Within r²SCAN+U+rVV10, PbMnIn2Br6 (space group P2_1/c) is found to have a size of the spin moment per manganese atom with spin-orbit interaction included of 4.55 Bohr magnetons.
Within r2SCAN meta-GGA, Sr2TaNb4O9 (space group P4/mmm) is found to have a real part of the relative permittivity at 633 nm of 4.0 and an Im(ε) at 633 nm of 7.4.
skippenite (Bi2Se2Te) ([1-100], [11-20] shear strain component = +3.6%) was studied in GFN1-xTB (tight binding) (remark: without LO-TO splitting), where its highest Γ-point phonon frequency equals 207 1/cm. Experiment gives unstrained Bi2Se2Te (rhombohedral tetradymite-type, R-3m) a highest zone-centre phonon of 159 cm⁻¹ (300 K, polarised micro-Raman).
L12 PdCu3 (space group Pm-3m) (-1.5% strain applied along the [110] axis) was studied in PET-OMat-S (machine-learned potential), where its V/N equals 13 Å^3/atom. As measured, unstrained PdCu3 (Pm-3m) has a volume of 12.56 Å³/atom (diffraction).
HfZrTa2N4 (space group Pmm2) was studied in MACE-MPA-0 (machine-learned potential), where its minimum optical phonon frequency ω_min at the Γ point (imaginary modes negative) equals 111.3 1/cm.
Ba2Ag4In3Sn (space group P-4m2) was studied in r2SCAN meta-GGA, where its width of the hyperbolic region equals 0.00 eV and its ⟨ε2^inter⟩ (800–2500 nm) equals 37.
Within r²SCAN+rVV10 shifted to the HSE06 gap, B18H16S2 (space group P2_1/c) is found to have a direct absorption onset at α = 1 μm⁻¹ of 5.08 eV, a theoretical onset–gap separation (E_onset − E_gap) of 0.02 eV, a direct absorption onset at α = 10 μm⁻¹ of 5.18 eV, a 589 nm absorption coefficient due to k-conserving transitions of 0.00 per μm and an ideal solar conversion efficiency of a 0.5 micron thick PV cell without phonon-assisted absorption of 0.0 %.
Within r2SCAN meta-GGA, Sc3S (space group Cmcm) is found to have a C_abs/V of a small sphere in water (400–700 nm) of 20 μm²/μm³ and a C_abs/V of a small sphere in water (700–1350 nm) of 6.2 μm²/μm³.
BiMn2SnO6 (space group P1) was studied in r²SCAN+U, where its energy separation to the next valence band of the same spin equals 0.08 eV.
Within HSE06 hybrid DFT, Ag2HgGeSe3S (space group Cm) is found to have a theoretical VBM–CBM gap of 0.8 eV.
CuCdAlTe3 (space group I-42d) was studied in r2SCAN meta-GGA, where its electronic part of the relative permittivity at the r²SCAN level equals 8.28.
Within r²SCAN+rVV10, IrAgBi6 (space group C2/m) is found to have a DOS(EF) of 0.44 per eV per atom.
Within DFT (PBEsol), Ti6AgAl (space group P-6m2) is found to have a shear modulus (VRH average) of 47.12 GPa, a Young's modulus (Voigt–Reuss–Hill average) of 125.4 GPa, a single-crystal elastic constant C11 of 186.8 GPa, a single-crystal elastic constant C12 of 105.7 GPa, a single-crystal elastic constant C13 of 76.52 GPa and a single-crystal elastic constant C33 of 219.8 GPa.
LaZnSn2 (space group P4/nmm) was studied in HISS, where its compression modulus equals 62 GPa.
Within r2SCAN meta-GGA, calcium ferrite-type CaAl2O4 (space group Pnma) (remark: without LO-TO splitting) is found to have a highest Γ-point phonon frequency of 796 1/cm.
Within HSE06 hybrid DFT, NiRhF4 (space group P-1) is found to have a largest sphere-integrated Ni moment magnitude of 1.73 Bohr magnetons and a largest sphere-integrated Rh moment magnitude of 0.12 Bohr magnetons.
the MnNiP(10-10) surface (space group P-62m) (Mn termination above P) was studied in r2SCAN meta-GGA, where its local magnetic moment of the topmost Mn atoms equals 3.81 Bohr magnetons.
VOSe (space group P3m1) was studied in r²SCAN+rVV10, where its Drude plasma frequency equals 2.65 eV, its RMS Fermi velocity equals 2.49 ×10⁵ m/s, its product of resistivity and mean free path equals 25.6 ×10⁻¹⁶ Ω m², its smallest principal plasma frequency equals 0.94 eV, its ħω_p (max) equals 3.17 eV and its ρ0λ along the best axis equals 20.5 ×10⁻¹⁶ Ω m².
rhombohedral Cr2S3 (600 K) was studied in r2SCAN meta-GGA, where its percentage ratio of third-order to harmonic forces under classical thermal sampling equals 23, its percentage share of four-phonon interactions in the scattering of heat-conducting phonons equals 7 and its off-diagonal contribution to lattice thermal conductivity in percent equals 3.
Ti4CN (space group P2_1/c) was studied in r2SCAN meta-GGA, where its Drude plasma frequency equals 3.43 eV, its RMS Fermi velocity equals 3.27 ×10⁵ m/s, its product of resistivity and mean free path equals 14.4 ×10⁻¹⁶ Ω m², its smallest principal plasma frequency equals 3.26 eV, its ħω_p (max) equals 3.52 eV and its ρ0λ along the best axis equals 12.5 ×10⁻¹⁶ Ω m².
Within DFT (PBEsol), USi3 (space group Pm-3m) is found to have a spin magnetic moment of U of 0.00 Bohr magnetons.
Within r²SCAN+rVV10, P41212 TeO2(101) on P41212 SiO2(101) is found to have a closest atomic contact across the interface of 1.60 angstrom and an interfacial dipole energy of -2.68 eV.
SrIn2Sn2 (space group I4/mmm) was studied in HSE06 hybrid DFT, where its theoretical VBM–CBM gap equals 0.0 eV.
Within HSE06 hybrid DFT, Ba3BeN2S (space group P4/mmm) is found to have a theoretical VBM–CBM gap of 1.0 eV.
A (10-11)-oriented film of Co2PdNi2 (slab thickness of about 9 Å, indexed in the ordered cell, Pd atoms nearest the surface replaced with Pt) was studied in r2SCAN meta-GGA, where its mean density of states in a window of roughly ±0.2 eV centred on EF equals 0.990 states/eV per atom, its spin polarisation near the Fermi level equals -66.63 % and its largest single-site spin moment (m_max) equals 2.034 Bohr magnetons.
YbSe4Br6 (space group P-1) was studied in r²SCAN+rVV10, where its spin polarization at the Fermi level equals -100 %.
Sr4CaTa3O12 (space group Im-3m) was studied in r2SCAN meta-GGA, where its minimum Ta–O interatomic distance equals 1.92 angstrom, its minimum Ca–O interatomic distance equals 2.18 angstrom and its minimum Sr–O interatomic distance equals 2.89 angstrom.
K2Li3GaO4 (space group P21/c) was studied in r2SCAN meta-GGA, where its rate of change of the band gap with pressure equals 86.6 meV/GPa, its theoretical derivative of the band gap with respect to ln V equals -5.50 eV, its theoretical direct band gap deformation potential ∂Eg,dir/∂ln V equals -5.50 eV and its inverse volume compressibility equals 63.5 GPa.
A substitutional Gd impurity at the Ti site in Ti2C (space group I4_1/amd) (substituted fraction x = 1/16) was studied in MGGAC, where its mean density of states in a window of roughly ±0.4 eV centred on EF equals 0.513 states/eV per atom, its spin polarisation near the Fermi level equals 0.52 %, its net spin magnetisation per cell equals 7.616 Bohr magnetons and its largest single-site spin moment (m_max) equals 6.925 Bohr magnetons.
Te2SO7 (space group Pmn2_1) was studied in r²SCAN+rVV10 and r²SCAN (remark: signs depend on the cell's orientation), where its piezoelectric coefficient d15 equals -24.6 pC/N, its piezoelectric coefficient d24 equals 16.0 pC/N, its piezoelectric coefficient d31 equals -5.5 pC/N, its piezoelectric coefficient d32 equals 1.3 pC/N and its piezoelectric coefficient d33 equals 36.2 pC/N.
the Cs2NaTlF6(110) surface (space group Fm-3m) was studied in r²SCAN+rVV10, where its surface ionization potential (IP) equals 7.8 eV.
CdGaSbS (space group R3m) (600 K) was studied in r²SCAN+rVV10, where its phonon frequency at which cumulative κ_lat reaches 50% of the total equals 35 1/cm and its phonon frequency at which cumulative κ_lat reaches 90% of the total equals 78 1/cm.